Calculated properties

formula	space group	case	functional	remark	result	experimental value
Dy5AuTl4	P4/mmm	(111) surface	GGA-PBEsol	-	work function 3.51 eV	-
γ-Zr(H2PO4)(PO4)·2H2O	-	-	r²SCAN	-	powder d 0.20 pm/V; largest d with pump and harmonic polarised alike 0.43 pm/V; Miller ratio 0.058 pm/V	-
Cr5MnSi2	P-4m2	-	r²SCAN	-	reflectance (450 nm) 59 %; reflectance (550 nm) 59 %; reflectance (633 nm) 61 %; reflectance (650 nm) 61 %	-
MgCaGe2O6	C2/c	electron transport	r²SCAN+SOC	-	Seebeck coefficient at 600 K (doping 1e+18 per cm³) -469 μV/K; Seebeck coefficient at 600 K (doping 1e+19 per cm³) -275 μV/K; Seebeck coefficient at 600 K (doping 1e+20 per cm³) -108 μV/K	-
barium metatantalate	Pbam	-	r²SCAN	without LO-TO splitting	highest zone-center phonon frequency 839 cm⁻¹	-
manganese carbodiimide	R-3m	-	HSE	-	net magnetic moment 0.00 μB per atom	-
LaFCl2	P63/mmc	(0001) biaxial strain, ε = +0.8%	LDA (VWN)	-	calculated smallest direct gap 4.039 eV	-
Cu2Pd3Ba(11-20) surface	P6/mmm	-	GGA-PBEsol	-	work function 3.84 eV	-
ScMgCsS3	Cmcm	-	r²SCAN+rVV10	-	formation energy -1.87 eV per atom	-
Sm3SbO3	C2/m	-	r²SCAN	-	nearest neighbours (Sm–O) 2.25 Å; nearest neighbours (Sm–Sb) 3.24 Å	-
AlPdSrBa	R3m	-	r²SCAN+rVV10	-	reflectance (450 nm) 53 %; reflectance (550 nm) 60 %; reflectance (633 nm) 64 %; reflectance (650 nm) 64 %	-
NiPtCoSi3	Pmm2	uniaxial strain ∥ [100]: -3.6%, transverse dimensions constant	GGA-PBEsol	-	density of states within about 0.2 eV of the Fermi level 0.526 states/eV per atom; energy relative to the unstrained cell 12.03 meV/atom; uniaxial stress, positive in tension -8.156 GPa	-
C11H9BrCl2O2	P-1	-	HSE	-	calculated band gap 3.52 eV	-
NiFr6Si2O8	P-1	-	r²SCAN+U	-	electron density of states mass 0.83 m_e; effective density of conduction states at 300 K 1.9e+19 per cm³; distance to the next conduction band 0.02 eV; hole mass 30 m_e; hole density of states mass 16 m_e; effective density of valence states at 300 K 1.7e+21 per cm³	-
ZrTi2Fe3	P4/mmm	-	r²SCAN	-	nearest neighbours (Ti–Fe) 2.60 Å; nearest neighbours (Zr–Fe) 2.77 Å	-
Sn2SBr2	R-3m	-	BEEF-vdW	-	elastic constant C13 10.06 GPa; elastic constant C33 21.16 GPa; elastic constant C44 4.73 GPa; Poisson's ratio (Hill average) 0.304	-
Fe5ZrB2	Immm	-	r²SCAN	-	states at the Fermi level 0.31 per eV per atom	-
SnCdAsP	Cc	-	HSE06+SOC	-	undoped Seebeck coefficient (best conducting, 600 K) -420 μV/K; undoped Seebeck coefficient (best conducting, 900 K) -274 μV/K; undoped Seebeck coefficient (second, 600 K) -484 μV/K; undoped Seebeck coefficient (second, 900 K) -308 μV/K; undoped Seebeck coefficient (third, 600 K) -464 μV/K; undoped Seebeck coefficient (third, 900 K) -295 μV/K	-
TiO2(101) (anatase type) covered by Ag(111)	-	-	r²SCAN+rVV10	this method failed a lab check: a work of adhesion's change between two substrates	work of separation 0.660 J/m²; work of adhesion (at most twice the metal's surface energy) 0.657 J/m²; contact angle 118 degrees	-
SnCaNaK	F-43m	-	r²SCAN	-	mean electron effective mass 0.33 electron masses	-
AgIrMg5	P4/mmm	-	r²SCAN	-	mean Bader basin volume (Mg) 7.4 Å³; mean Bader basin volume (Ir) 57.2 Å³; mean Bader basin volume (Ag) 42.9 Å³	-
CrCm2SbO7	Imma	-	r²SCAN+U	-	sizes of spin moments (with spin-orbit coupling, Cr) 2.51 μB; sizes of spin moments (with spin-orbit coupling, Cm) 6.10 μB; net spin moment (with spin-orbit coupling) 3.00 μB per formula unit	-
LiV3O13P3	P21/m	-	r²SCAN+U	-	other spins edge below the valence band top 1.79 eV; other spins edge above the conduction band bottom 0.91 eV	-
Ag4Ti3	I4/mmm	neutral vacant silver site (Va_Ag) (next to 9 Ag and 5 Ti), supercell size: 35 atoms	r²SCAN	-	density of states within about 0.4 eV of the Fermi level 0.589 states/eV per atom; spin polarisation near the Fermi level 4.42 %; net spin moment of the cell 4.391 μB; largest spin moment on one atom 0.878 μB	-
GaIn3P4	P-43m	vacant indium site (Va_In)	r²SCAN with HSE06 band edges	further charges may be stable	zero phonon line (hole capture at charge -3) 1.01 eV; relaxation energy (hole capture at charge -3) 0.09 eV; emission peak if radiative (hole capture at charge -3) 0.91 eV; emission width at 300 K (hole capture at charge -3) 0.16 eV	-
Sn2AgSe3	P-3m1	-	r²SCAN+rVV10	-	least plasma energy over polarisations 4.15 eV; ratio of the second-greatest to the greatest of the three principal plasma energies 0.94; share of sunlight that a flat surface absorbs 51 %; transmittance of daylight through a film 10 nm thick 28 %; plasmonic quality −ε1/ε2 at 633 nm 0.00; reflectance at 633 nm 53 %	-
C8H7Cl4N2O2	P21/m	at 3 GPa	r²SCAN+D3(BJ)	-	volume 10.3 Å³ per atom	C8H7Cl4N2O2 (P21/m) at ambient pressure: volume 11.99 Å³/atom (100 K, diffraction)
α-boron oxide	-	-	r²SCAN	-	electronic permittivity 2.69; ionic permittivity 2.18; refractive index 1.64; birefringence 0.018; reflectance below the gap 0.059; electronic polarisability 3.94 Å³ per formula unit	refractive index 1.648 (hexagonal, at 589 nm, only one index listed), size of the birefringence 0.033 (hexagonal)
GaBe2CuS4	I-42m	-	r²SCAN	-	electrons per atom (filled shells, Cu 3d) 9.8; band centre from the valence band top (filled shells, Cu 3d) -1.42 eV; electrons per atom (filled shells, Ga 4s) 1.0; band centre from the valence band top (filled shells, Ga 4s) -8.16 eV; electrons per atom (filled shells, Ga 4p) 1.7; electrons per atom (filled shells, S 3p) 4.6	-
RhPt4	I4/m	-	SevenNet-l3i5 (machine-learned potential)	-	shear modulus (Hill average) 62.91 GPa; Young's modulus (Hill average) 173.5 GPa; elastic constant C11 308.1 GPa; elastic constant C12 195.1 GPa; elastic constant C13 212.8 GPa; elastic constant C33 288.1 GPa	-
Mo2W	Cmme	-	HSE	-	density of states within about 0.2 eV of the Fermi level 0.390 states/eV per atom	-
Pt(100) on WO3(001)	-	-	r²SCAN+rVV10 with HSE06 band edges	this method failed a lab check: a barrier's change between two metals on one substrate	electron barrier -0.295 eV; hole barrier 1.96 eV	-